DFT results

ordered Cd0.2Zn0.8Se (I-4m2, #119) by HSE06 => calculated electronic band gap 2.11 eV; vs lab value: Cd0.2Zn0.8Se (alloy, zincblende, F-43m): band gap 2.37 eV (film, 300 K, spectroscopic ellipsometry)